Simulation summary

crystal; symmetry; case; theory; remark; result; experiment
hexagonal Ta3Mo2Ga3C; P6_3/mcm; -; DFT (PBE); -; formation enthalpy -0.34 eV/atom; -
hexagonal ordered Ta0.5Nb0.5N; P-6m2; -; DFT (PBEsol); -; "a-axis length 2.929 Å; c 5.730 Å; ρ 11.77 g/cm^3; nearest-neighbor distance averaged over all atoms 2.213 Å"; -
orthorhombic Ge4Ir6As4S9; Cmc2_1; -; DFT (PBEsol); -; ρ 8.73 g/cm^3; -
Ir2P; Fm-3m; -; DFT (r2SCAN); -; atomic volume 14.2 Å^3/atom; volume 14.19 Å³/atom (diffraction)
monoclinic ordered MoS1.5Se0.5; Pm; two-dimensional crystal, 2 layers; DFT-LDA; -; CBM effective mass 0.48 m_e; -
rhombohedral InBi (indium bismuthide); R-3m; -; DFT (PBE); -; atomic volume 30.2 Å^3/atom; InBi (P4/nmm): volume 29.88 Å³/atom (diffraction)
Hf2ZrCN2; P3m1; B substituting for C, 1 in 4; DFT (PBEsol); -; substitutional energy 1.00 eV; -
Pd3Tl; Pm-3m; -; DFT (r2SCAN); -; "rigidity modulus 23 GPa; modulus of elasticity in tension 66 GPa"; -
cubic K2PtH6 (potassium hexahydridoplatinate); Fm-3m; -; DFT (r2SCAN); -; "minimum directional electron effective mass 0.58 m_e; maximum directional electron effective mass 0.58 m_e; conduction-band density of states effective mass 1.18 m_e; CB to CB+1 separation ΔE at the CBM k-point 3.09 eV; smallest vertical gap to the next band up among states near the conduction band edge 2.84 eV; hole effective mass in the lightest direction 4.23 m_e"; -
tetragonal KTl2NbTe4; I-42m; -; hybrid DFT (HSE06); -; calculated lowest direct bandgap 1.85 eV; -
zinc-blende cadmium telluride; -; +3% biaxial strain in the (001) plane; DFT (PBEsol); -; "ρ 5.789 g/cm^3; nearest-neighbor distance averaged over all atoms 2.820 Å; shortest center-to-vertex distance in the Cd coordination polyhedron 2.820 Å; longest Cd bond length in the first coordination shell 2.820 Å; strain perpendicular to the (001) plane -4.155 %"; unstrained CdTe (F-43m): density 5.86 g/cm³ (300 K)
monoclinic Ag2Cu2Ga6O9; P2_1/m; -; DFT (r2SCAN); -; "ρ 6.82 g/cm^3; energy relative to competing phases 48 meV atom⁻¹; cohesive energy (E_coh) 4.55 eV/atom; N(EF) 0.07 per eV per atom"; -
cubic AuGa2; Fm-3m; -1.2% uniaxial strain along [001]; DFT (PBEsol); -; "wavenumber of the lowest-lying optical phonon at the Brillouin zone centre (negative if imaginary) 140.8 cm-1; ρab (phonon-limited, 300 K) 9.395 μΩ·cm; 300 K lattice-scattering resistivity along c 9.845 μΩ·cm; electron-phonon interaction constant lambda 0.515; electron mean free path λ (300 K) 11.50 nm"; "unstrained AuGa2 (Fm-3m): resistivity 12.9 μΩ cm (293 K, quoted from Jan and Pearson), resistivity 13 μΩ cm (295 K, quoted from Jan et al.); unstrained AuGa2 (fluorite, Fm-3m): electron–phonon coupling constant 0.442 (single crystal, by McMillan's formula, from measured Tc, assuming mu* = 0.1)"
Zr2BS; P63/mmc; -; DFT (r2SCAN); -; "root mean square Fermi velocity 5.19 10⁵ m/s; middle plasma frequency divided by the lowest 2.9"; -
InGa3S4; P3m1; neutral S vacancy (site 4 of 4), 32-atom cell; hybrid DFT (HSE06); -; "calculated widest band gap in the vicinity of the Fermi level 0.893 eV; calculated energy of the lowest unoccupied state relative to the highest occupied state 0.893 eV"; -
kieserite-type MgH2SeO5; -; -3% uniaxial strain along [010]; HSE06@PBE; -; calculated lowest direct bandgap 5.454 eV; -
monoclinic Sc2Zr3S7; C2/m; -; DFT (PBEsol); -; "ρ 4.16 g/cm^3; N(EF) 0.26 per eV per atom"; -
rhombohedral Rb2Sn(CO3)2; R-3m; -; DFT (r2SCAN); -; "ρ 3.94 g/cm^3; cohesive energy (E_coh) 4.99 eV/atom"; -
orthorhombic MnAlF5; Cmcm; double counting: following, kelvin: 600; PBEsol+DMFT at 600 K, paramagnetic; -; "paramagnetic DFT+DMFT gap 7.0 eV; largest long-lived local moment along one axis in paramagnetic DMFT 4.9 μB; largest DMFT instantaneous local moment m_inst along the spin quantisation axis 4.93 μB"; -
cubic MoBe2; Fd-3m; -; DFT (r2SCAN); -; formation enthalpy -0.33 eV/atom; -
tetragonal Cu2S (copper(I) sulfide); P42_12; -; r²SCAN+rVV10; -; E_exfol 29.7 meV/Å²; -
triclinic ordered PdI2.5Br0.5; P-1; -; r²SCAN+rVV10; -; atomic volume 30.8 Å^3/atom; -
Na2CuFe2O6; P312; -; DFT (r2SCAN); -; "ρ 4.33 g/cm^3; cohesive energy (E_coh) 4.36 eV/atom"; -
Li2CaGeO4; I-42m; -; DFT (PBE); -; calculated lowest direct bandgap 4.196 eV; -
KBa2GdS4; I-42m; -; DFT (PBE); -; "ρ 4.27 g/cm^3; energy relative to competing phases 242 meV atom⁻¹; cohesive energy (E_coh) 4.34 eV/atom"; -
Cs4AgCl3; P4/mmm; -; r²SCAN+rVV10; -; net magnetic moment μ 0.00 μB per atom; -
C15 Laves phase TaV2; -; +1% biaxial strain in the (001) plane; PET-OMAD-S (machine-learned potential); -; atomic volume 14.7 Å^3/atom; unstrained TaV2 (Fd-3m): volume 15.29 Å³/atom (diffraction)
trigonal MgZn5O6; P3m1; -; DFT (r2SCAN); -; "ρ 5.24 g/cm^3; energy relative to competing phases 18 meV atom⁻¹; cohesive energy (E_coh) 4.02 eV/atom"; -
orthorhombic Ba2ZnF6; Cmce; -; DFT (r2SCAN); -; "rigidity modulus 29 GPa; modulus of elasticity in tension 77 GPa"; -
Ti5SiSb2; I4/mcm; -; DFT (r2SCAN); -; "ρ 6.14 g/cm^3; energy relative to competing phases -36 meV atom⁻¹; cohesive energy (E_coh) 4.85 eV/atom; N(EF) 0.79 per eV per atom"; -
orthorhombic InS (indium monosulfide); Pnnm; +3.6% biaxial strain in the (100) plane; MACE-MPA-0 (machine-learned potential); "doubtful: it relaxed to a cell whose proportions differ from the given one's by over 8%; without LO-TO splitting"; maximum zone-center phonon frequency (no LO-TO splitting) 288 cm-1; unstrained InS (Pnnm): highest zone-centre phonon 317.6 cm⁻¹ (single crystal, 300 K, Raman scattering)
hexagonal CeNiP; P6_3/mmc; -; DFT (r2SCAN); -; "ρ 7.08 g/cm^3; energy relative to competing phases 7 meV atom⁻¹; cohesive energy (E_coh) 5.27 eV/atom; N(EF) 0.74 per eV per atom"; -